{"formula": "BaSr3Ge2", "sg": "No. 26", "case": "T = 600 K", "xc": "r2SCAN", "lattice thermal conductivity (a) [W/(m K)]": 0.54, "lattice thermal conductivity (b) [W/(m K)]": 0.57, "lattice thermal conductivity (c) [W/(m K)]": 0.50}
{"formula": "KSmHP3O10", "sg": "No. 2", "case": "T = 600 K", "xc": "r2SCAN", "lattice thermal conductivity (a) [W/(m K)]": 1.0, "lattice thermal conductivity (b) [W/(m K)]": 0.91, "lattice thermal conductivity (c) [W/(m K)]": 1.0}
{"formula": "rorisite (CaClF)", "sg": "No. 129", "case": "T = 600 K", "xc": "r2SCAN", "lattice thermal conductivity (a) [W/(m K)]": 2.2, "lattice thermal conductivity (b) [W/(m K)]": 2.2, "lattice thermal conductivity (c) [W/(m K)]": 1.1}
{"formula": "Zn4BeS5", "sg": "I-4m2", "case": "at 600 K", "xc": "r2SCAN", "lattice thermal conductivity (a) [W/(m K)]": 9.1, "lattice thermal conductivity (b) [W/(m K)]": 9.1, "lattice thermal conductivity (c) [W/(m K)]": 6.8}
{"formula": "SrCa2S3", "sg": "No. 71", "case": "T = 300 K", "xc": "r2SCAN", "lattice thermal conductivity [W/(m K)]": 9.4, "isotopically pure lattice thermal conductivity [W/(m K)]": 9.6, "lattice thermal conductivity in 100 nm grains [W/(m K)]": 5.7, "lattice thermal diffusivity [mm²/s]": 6.0, "isochoric heat capacity [MJ/(m³ K)]": 1.57, "heat capacity weighted anharmonic linewidth percent of frequency": 0.93}
{"formula": "InAsO3", "sg": "No. 160", "case": "T = 600 K", "xc": "r2SCAN", "lattice thermal conductivity [W/(m K)]": 3.2, "isotopically pure lattice thermal conductivity [W/(m K)]": 3.2, "lattice thermal conductivity in 100 nm grains [W/(m K)]": 2.3, "lattice thermal diffusivity [mm²/s]": 1.3, "isochoric heat capacity [MJ/(m³ K)]": 2.47, "heat capacity weighted anharmonic linewidth percent of frequency": 7.8}
{"formula": "Ba4ZrO6", "sg": "No. 167", "case": "T = 600 K", "xc": "r2SCAN", "lattice thermal conductivity [W/(m K)]": 1.3, "isotopically pure lattice thermal conductivity [W/(m K)]": 1.3, "lattice thermal conductivity in 100 nm grains [W/(m K)]": 1.2, "lattice thermal diffusivity [mm²/s]": 0.58, "isochoric heat capacity [MJ/(m³ K)]": 2.18, "heat capacity weighted anharmonic linewidth percent of frequency": 7.5}
{"formula": "GaTe", "sg": "No. 160", "case": "T = 300 K", "xc": "r2SCAN+rVV10", "lattice thermal conductivity (a) [W/(m K)]": 17, "lattice thermal conductivity (b) [W/(m K)]": 17, "lattice thermal conductivity (c) [W/(m K)]": 1.5, "measured": "GaTe (C2/m): thermal conductivity 8 W/(m K) (single crystal, 300 K, laser flash)"}
{"formula": "PbCl2-type EuCl2", "case": "T = 300 K", "xc": "r2SCAN+rVV10", "lattice thermal conductivity (a) [W/(m K)]": 0.90, "lattice thermal conductivity (b) [W/(m K)]": 0.85, "lattice thermal conductivity (c) [W/(m K)]": 0.81}
{"formula": "CuPtTeO6", "sg": "C2/c", "case": "at 600 K", "xc": "r2SCAN", "lattice thermal conductivity (a) [W/(m K)]": 5.5, "lattice thermal conductivity (b) [W/(m K)]": 6.2, "lattice thermal conductivity (c) [W/(m K)]": 2.5}
{"formula": "α-MgH2", "sg": "P42/mnm", "case": "at 300 K", "xc": "r2SCAN", "lattice thermal conductivity [W/(m K)]": 38, "isotopically pure lattice thermal conductivity [W/(m K)]": 44, "lattice thermal conductivity in 100 nm grains [W/(m K)]": 24, "lattice thermal diffusivity [mm²/s]": 20, "isochoric heat capacity [MJ/(m³ K)]": 1.90, "heat capacity weighted anharmonic linewidth percent of frequency": 0.92}
{"formula": "Ba2Si", "sg": "Fm-3m", "case": "at 300 K", "xc": "r2SCAN", "lattice thermal conductivity [W/(m K)]": 3.9, "isotopically pure lattice thermal conductivity [W/(m K)]": 4.0, "lattice thermal conductivity in 100 nm grains [W/(m K)]": 2.5, "lattice thermal diffusivity [mm²/s]": 4.1, "isochoric heat capacity [MJ/(m³ K)]": 0.95, "heat capacity weighted anharmonic linewidth percent of frequency": 3.7}